Simulation summary

- Li2CaGeO4 (I-42m): DFT-HSE06 calculated least direct gap 6.22 eV, density 3.64 g/cm³, energy above competing phases -5 meV/atom
- Tl5Se2I (I4/mcm): HSE06+D3 calculated least direct gap 0.88 eV, density 8.87 g/cm³, energy above competing phases -9 meV/atom
- Li3Co2RuO6 (lithium cobalt ruthenium oxide) (C2): r2SCAN+U calculated least direct gap 0.68 eV
- Rb3WO3F3 (R3): r2SCAN+rVV10 calculated least direct gap 5.03 eV
- PbSn3Te4 (lead tin telluride) (Pm-3m): DFT-HSE06 calculated least direct gap 0.22 eV
- La2CuTcO6 (lanthanum copper technetium oxide) (P2_1/c): r2SCAN+rVV10 calculated least direct gap 0.85 eV
- HfSiO4 (I4_1/amd): DFT-HSE06 calculated least direct gap 7.68 eV
- InBr (indium bromide) (Cmcm): DFT-HSE06 calculated least direct gap 1.87 eV; vs lab value: smallest direct gap 2.33 eV (2 K, polarised reflection)
- KNa(NO2)2 (C2/m): DFT-HSE06 calculated least direct gap 4.61 eV
- K4PdP2Cl2 (Ima2): DFT-HSE06 calculated least direct gap 2.09 eV
- K4Na2O3 (potassium sodium oxide) (C2/m): DFT-HSE06 calculated least direct gap 2.92 eV, density 2.31 g/cm³, energy above competing phases 36 meV/atom
- KSbP2Se6 (P2_1): DFT-HSE06 calculated least direct gap 2.63 eV